Calculated properties

Compound	Space group	System	Method	Result	measured
ZnTe	-	(001)-plane biaxial strain: -1.5%	DFT-PBEsol	G_Hill 24.12 GPa; VRH Young's modulus 63.15 GPa; strain energy 3.419 meV/atom; Hill-averaged Poisson ratio 0.309; longitudinal sound speed in the polycrystalline material 3.874 km/s	unstrained ZnTe (F-43m): shear modulus 23.4 GPa, Young's modulus 61.1 GPa, Poisson's ratio 0.3 (isotropic average of measured elastic constants), longitudinal speed of sound 3.8 km/s (298 K)
trigonal BaSr2Hg3	#164	-	PET-OMAD-S (machine-learned potential)	G_Hill 16.21 GPa; VRH Young's modulus 41.01 GPa; highest phonon frequency at q = 0 for the cell used in the calculation 102.7 cm-1; formation energy referenced to the Pm-3m phases of SrHg and BaHg 8.357 meV/atom; Hill-averaged Poisson ratio 0.265; longitudinal sound speed in the polycrystalline material 2.513 km/s	-
PbFCl-type BaFCl	-	-	DFT-PBEsol	G_Hill 20.33 GPa; VRH Young's modulus 53.41 GPa; elastic constant C11 77.44 GPa; elastic constant C12 26.90 GPa; elastic constant C13 38.32 GPa	C11 71.9 GPa (sound velocities), C12 28.2 GPa (sound velocities), C13 31.9 GPa (sound velocities)
cubic CsH	#221	-	DFT-PBE	G_Hill 8.13 GPa; VRH Young's modulus 20.32 GPa; elastic constant C11 41.88 GPa; elastic constant C12 -0.57 GPa; elastic constant C44 3.71 GPa	-